Calculated properties

Pt<sub>4</sub>MgBa<sub>2</sub>Ge<sub>3</sub> (space group P-4m2)
functional: r²SCAN
energy above the ground-state hull: 97 meV atom⁻¹
crystal binding energy relative to isolated atoms: 4.83 eV per atom
total DOS at the Fermi energy: 0.59 per eV per atom
unenhanced Sommerfeld coefficient γ: 14.0 mJ/(mol K²)
mass density: 10.18 g/cc
E<sub>form</sub> (SOC): -0.790 eV per atom

alpha-Ti
functional: PET-OMAD-S (machine-learned potential)
frequency of the lowest Γ-point optical mode (negative values denote imaginary frequencies): 135.9 cm⁻¹
direction-averaged CLTE at 300 K: 3.934 ppm/°C
mean Gruneisen parameter ⟨γ⟩ (300 K): 0.554
isobaric heat capacity at 300 K: 23.33 J/(mol K)
entropy at 298.15 K: 30.18 J/(mol K)
experiment: linear thermal expansion coefficient 8.2 10⁻⁶/K (α, hcp, polycrystal, 293 to 573 K), Grüneisen parameter 1.15 (295 K, from tabulated expansion), heat capacity 25.3 J/(mol K) (solid), standard entropy 30.7 J/(mol K) (298.15 K, evaluated compilation)

A15 PtMo<sub>3</sub> (space group Pm-3n)
functional: PET-OMAD-S (machine-learned potential)
frequency of the lowest Γ-point optical mode (negative values denote imaginary frequencies): 89.12 cm⁻¹
direction-averaged CLTE at 300 K: 7.276 ppm/°C
mean Gruneisen parameter ⟨γ⟩ (300 K): 2.272
isobaric heat capacity at 300 K: 95.96 J/(mol K)
entropy at 298.15 K: 134.72 J/(mol K)

TaAsO<sub>5</sub> (space group C2)
functional: r2SCAN, harmonic, at constant volume
harmonic vibrational heat capacity at 298 K calculated with r2SCAN: 126.0 J/(mol K)